First-principles data

tetragonal K2HgGeSe4 (I-42m)
functional: r²SCAN+rVV10
mean atomic volume: 27 Å^3/atom

elpasolite-type Rb2NaAlF6
functional: r²SCAN
mean atomic volume: 14 Å^3/atom

orthorhombic Ag2GeS3 (Cmc21)
functional: r²SCAN0
mean atomic volume: 22 Å^3/atom
observed: volume = 22.06 Å³/atom (diffraction)

orthorhombic cesium dinitramide (CsN3O4) (Pca21)
functional: r²SCAN
mean atomic volume: 16 Å^3/atom

Ge3Si5 (R3m)
functional: DFT-LDA
mean atomic volume: 21 Å^3/atom

GdPdZn (P-62m)
functional: r²SCAN
mean atomic volume: 20 Å^3/atom

AgNi2AlO4 (I-42m)
functional: GGA-PBEsol
mean atomic volume: 11 Å^3/atom

orthorhombic AuSbS2 (Pnma)
functional: HSE06+D3
mean atomic volume: 23 Å^3/atom

orthorhombic calcium hafnium nitride CaHf2N3 (Pnma)
functional: r²SCAN
mean atomic volume: 12 Å^3/atom

trigonal intermetallic Mo3Co4Sn2 (P-3m1)
functional: PET-OMat-S (machine-learned potential)
mean atomic volume: 15 Å^3/atom

cubic barium indium oxide BaInO3 (Pm-3m)
functional: r²SCAN
mean atomic volume: 15 Å^3/atom

trigonal NaGeO6I (P312)
functional: HSE
mean atomic volume: 13 Å^3/atom

monoclinic tungsten aluminum indium oxide W2AlInO8 (Cm)
functional: AM05
mean atomic volume: 11 Å^3/atom

NiPt (Cmmm)
functional: r²SCAN
mean atomic volume: 13 Å^3/atom

monoclinic KTbSiS4 (P21)
functional: r²SCAN+rVV10
mean atomic volume: 24 Å^3/atom

orthorhombic Cu4Te3Se (Pmm2)
functional: r²SCAN
mean atomic volume: 23 Å^3/atom

tetragonal gold aluminum oxide AuAlO2 (I-42d)
functional: GGA-PBEsol
mean atomic volume: 13 Å^3/atom

Sr3Mg2Cu4 (C2/m)
functional: r²SCAN
mean atomic volume: 25 Å^3/atom

B2 RuGa (Pm-3m)
functional: r²SCAN
mean atomic volume: 13 Å^3/atom
observed: volume = 13.64 Å³/atom (diffraction)

NiGaO3 (P63/mmc), +0.5% biaxial strain in the (11-20) plane
functional: SevenNet-0 (machine-learned potential)
mean atomic volume: 10 Å^3/atom

cubic intermetallic SrHg (Pm-3m)
functional: GGA-PBEsol
mean atomic volume: 30 Å^3/atom
observed: volume = 30.93 Å³/atom (diffraction)

infinite-layer SrCuO2 (P4/mmm)
functional: HSE
mean atomic volume: 13 Å^3/atom

tetragonal intermetallic NiCu5Ga2 (P4/mmm)
functional: r²SCAN
mean atomic volume: 12 Å^3/atom

hexagonal intermetallic Zr4Mo3Re2Tc3 (P-6m2)
functional: r²SCAN
mean atomic volume: 18 Å^3/atom

orthorhombic intermetallic Ca3La2Y2 (Cmmm)
functional: r²SCAN
mean atomic volume: 39 Å^3/atom

orthorhombic KBa2AsO5 (Immm)
functional: GGA-PBEsol
mean atomic volume: 16 Å^3/atom

hexagonal YHBrI (P63mc), -1% uniaxial deformation along [0001]
functional: HSE06+D3
mean atomic volume: 25 Å^3/atom

monoclinic thallium manganese vanadium telluride Tl2MnV2Te6 (C2/m)
functional: r²SCAN+rVV10
mean atomic volume: 30 Å^3/atom

rhombohedral SrSc3(BO3)4 (R32)
functional: r²SCAN
mean atomic volume: 11 Å^3/atom

Cu3Au-type Pt3In
functional: rev-vdW-DF2
mean atomic volume: 16 Å^3/atom
observed: volume = 15.86 Å³/atom (diffraction)

hcp Y (P63/mmc)
functional: HSE
mean atomic volume: 34 Å^3/atom
observed: volume = 33.18 Å³/atom (diffraction)

rhombohedral cesium potassium cadmium phosphide Cs2K2CdP2 (R-3m)
functional: PET-MAD-S 1.6 (machine-learned potential)
mean atomic volume: 41 Å^3/atom